DFT results

Q: What does DFT (r2SCAN) give for Au3Sb4Tb3 (I-43d)?
A: The ΔH_f is -0.96 eV atom⁻¹.

Q: What does DFT (r2SCAN) give for AuBa2O4Sc (P4/mmm)?
A: The ΔH_f is -2.76 eV atom⁻¹.

Task: estimate the DFT (r2SCAN) result for YHf2P3 (P-3m1).
Answer: ΔH_f -1.55 eV atom⁻¹

Task: estimate the r2SCAN+rVV10 result for Cl8SnTl6 (R-3).
Answer: ΔH_f -1.18 eV atom⁻¹

In experiments on Co2TiAl (Fm-3m), the formation enthalpy is -220 kJ/mol (powder, 298 K, high-temperature direct synthesis calorimetry).
Q: What does PBE0 give for Heusler Co2TiAl (Fm-3m)?
A: The ΔH_f is -0.65 eV atom⁻¹.

Q: What does DFT (r2SCAN) give for Cr3Mn (P4/mmm)?
A: The ΔH_f is 0.03 eV atom⁻¹.

Task: estimate the r2SCAN+U result for Y3WO7 (Cmcm).
Answer: ΔH_f -3.46 eV atom⁻¹

Task: estimate the vdW-DF-cx result for Al2InN4Sc (C2/m) (remark: doubtful: it includes the strain energy of another functional's geometry).
Answer: ΔH_f -1.28 eV atom⁻¹

Task: estimate the DFT (r2SCAN) result for AsLi2PSr2 (P-6m2).
Answer: ΔH_f -1.18 eV atom⁻¹

Q: What does r2SCAN+rVV10 give for zinc indium telluride (I-42m)?
A: The ΔH_f is -0.47 eV atom⁻¹.

Q: What does DFT (r2SCAN) give for CrN4Sr3 (Pnma)?
A: The ΔH_f is -1.05 eV atom⁻¹.

Task: estimate the r2SCAN+U result for MgNiO4Si (Pnma).
Answer: ΔH_f -2.62 eV atom⁻¹